Y<sub>3</sub>Mg<sub>3</sub>PtAu<sub>2</sub> [P-62m] was studied in r²SCAN, where its zz component of the Y electric-field-gradient tensor in its principal axis system equals -1.86 ×10²¹ V/m², its zz component of the Mg electric-field-gradient tensor in its principal axis system equals 0.83 ×10²¹ V/m², its electric field gradient asymmetry η at the magnesium nucleus equals 0.15, its magnitude of the Mg quadrupole coupling constant equals 4.00 MHz and its Mg NQR frequency ν<sub>NQR</sub> (highest line) equals 1.19 MHz.
ZrTaSi [P4/nmm] was studied in HSE06, where its theoretical energy band gap equals 0.00 eV.
Within r2SCAN+U, Li<sub>4</sub>Cr<sub>2</sub>(HPO<sub>4</sub>)<sub>3</sub>(PO<sub>4</sub>) [P1] is found to have a spontaneous magnetization of 0.28 T.
VAl [Pmma] was studied in RPA@r2SCAN, where its relative energy vs. the Cmmm polymorph equals 23.76 meV/atom.
Within r2SCAN with HSE06 band edges, S on As's site in zinc-blende GaAs [F-43m] (in the growth that favours it most) (remark: further charges may be stable) is found to have a formation energy for E<sub>F</sub> in the middle of the band gap of 0.58 eV.
Measurements on ThS (Fm-3m) find a volume of 22.93 Å³/atom (diffraction). Within optB86b-vdW, NaCl-type ThS is found to have an atomic volume of 23.1 Å³ per atom.
GdRu<sub>2</sub>Ge<sub>2</sub> [I4/mmm] was studied in r²SCAN, where its Ru–Ge nearest-neighbor distance equals 2.42 angstrom and its Gd–Ru nearest-neighbor distance equals 3.25 angstrom.
Within r²SCAN, A15 Ti<sub>3</sub>Ir is found to have a zz component of the Ti electric-field-gradient tensor in its principal axis system of 5.88 ×10²¹ V/m², an electric field gradient asymmetry η at the titanium nucleus of 0.02, a magnitude of the Ti quadrupole coupling constant of 35.1 MHz and a Ti NQR frequency ν<sub>NQR</sub> (highest line) of 7.52 MHz.